According to r2SCAN, Si3Se4 (Pbam) (+0.8% uniaxial strain along [010]) has a lattice constant a of 8.180 Å, a lattice constant b of 10.76 Å, a lattice constant c of 3.586 Å, a density of 4.210 g/cm³, a mean distance to the nearest neighbour of 2.454 Å and a shortest distance from Si to its first shell of neighbours of 2.439 Å.

In the lab, Eu2ZnGe2OS6 (P-421m) shows a = 9.397, c = 6.159 Å (powder XRD). According to vdW-DF-cx, Eu2ZnGe2OS6 (P-421m) has a lattice constant a of 9.290 Å and a lattice constant c of 6.066 Å.

According to r2SCAN, a substitutional lithium impurity at the cadmium site (Li_Cd) in Cd2GeAs4 (Pnma) (1 in 8) has a lattice constant a of 7.226 Å, a lattice constant b of 7.448 Å, a lattice constant c of 12.73 Å, a mean distance from the doped site to its 4 nearest neighbours of 2.638 Å and a change in volume per atom of -1.343 %.

According to HSE06, HfTiN2S (I4mm) (-1% biaxial strain in the (001) plane) has a lattice constant a of 3.831 Å, a lattice constant c of 12.25 Å, a density of 5.292 g/cm³, a mean distance to the nearest neighbour of 2.078 Å, a shortest distance from Ti to its first shell of neighbours of 2.024 Å and a longest distance from Ti to its first shell of neighbours of 2.230 Å.

According to r2SCAN, ordered SrSe0.8Te0.2 (Immm) (+1.2% uniaxial strain along [001]) has a lattice constant a of 4.468 Å, a lattice constant b of 6.372 Å, a lattice constant c of 22.77 Å, a density of 4.515 g/cm³, a mean distance to the nearest neighbour of 3.147 Å and a shortest distance from Te to its first shell of neighbours of 3.186 Å.

At the r2SCAN level, Ta3WB4 (Cm) (Imm2 order) shows a lattice constant a of 6.517 Å, a lattice constant b of 6.280 Å, a lattice constant c of 4.602 Å, a density of 14.52 g/cm³ and a mean distance to the nearest neighbour of 2.128 Å.

According to r2SCAN, a substitutional iron impurity at the platinum site (Fe_Pt) in PtAu2 (I4/mmm) (1 in 9) has a lattice constant a of 2.886 Å, a lattice constant c of 11.99 Å, a mean distance from the doped site to its 12 nearest neighbours of 2.814 Å and a change in volume per atom of -0.175 %.

At the HSE06 level, InGaP2 (Cmmm) shows a lattice constant a of 9.701 Å, a lattice constant b of 9.839 Å, a lattice constant c of 12.14 Å, a density of 4.240 g/cm³, a mean distance to the nearest neighbour of 2.417 Å and a mean distance from P to its 4 nearest neighbours of 2.467 Å.

According to HSE06+D3, Ta2Se5 (Pmmn) has a lattice constant a of 4.731 Å, a lattice constant b of 15.14 Å, a lattice constant c of 6.500 Å, a density of 5.398 g/cm³, a mean distance to the nearest neighbour of 2.372 Å and a shortest distance from Ta to its first shell of neighbours of 2.244 Å.

At the r2SCAN level, ordered Hf0.375Zr0.625N (P3m1) shows a lattice constant a of 3.170 Å and a lattice constant c of 21.86 Å.

At the r2SCAN level, ordered CdS0.5Se0.5 (P-4m2) shows a lattice constant a of 4.251 Å, a lattice constant c of 6.006 Å, a density of 5.138 g/cm³, a mean distance to the nearest neighbour of 2.582 Å and a shortest distance from Cd to another atom of 2.562 Å.

At the r2SCAN level, Al2B3N5 (R3m) shows a lattice constant a of 2.789 Å, a lattice constant c of 34.22 Å, a density of 3.380 g/cm³, a mean distance to the nearest neighbour of 1.621 Å, a shortest distance from N to its first shell of neighbours of 1.521 Å and a longest distance from N to its first shell of neighbours of 1.876 Å.